Computed values

When NaCd2GaSe4 (No. 82) is calculated with PET-OMat-S (machine-learned potential), the bulk modulus B is 38 GPa. We ran DFT (r2SCAN) on SrCeN2 (No. 166) and found that its bulk modulus B is 124 GPa. We ran HISS on CaCdSi (No. 194) and found that its bulk modulus B is 51 GPa. We ran r2SCAN+U on CaTi2O4-type magnesium chromite and found that its bulk modulus B is 202 GPa. As measured, it has a bulk modulus of 185.4 GPa (with its pressure derivative fixed at 4, by x-ray diffraction under pressure). When Ba3InO (No. 221) is calculated with r2SCAN+rVV10, the bulk modulus B is 36 GPa. We ran DFT (r2SCAN) on YRhPdGe2 (No. 129) and found that its bulk modulus B is 139 GPa. We ran DFT (r2SCAN) on Lu2TiO5 (No. 15) and found that its bulk modulus B is 163 GPa. When CaMgGeSiN4 (No. 1) (2/2 superlattice) is calculated with PET-OMat-S (machine-learned potential), the bulk modulus B is 121 GPa. When Al3Sn(BO3)4 (No. 155) is calculated with DFT (r2SCAN), the bulk modulus B is 199 GPa. We ran r2SCAN+rVV10 on In3AlP4 (No. 215) and found that its bulk modulus B is 76 GPa. We ran DFT (r2SCAN) on MgCdZn4S6 (No. 8) and found that its bulk modulus B is 72 GPa. When InBi2AsTa4O16 (No. 1) is calculated with MACE-MPA-0 (machine-learned potential), the bulk modulus B is 93 GPa.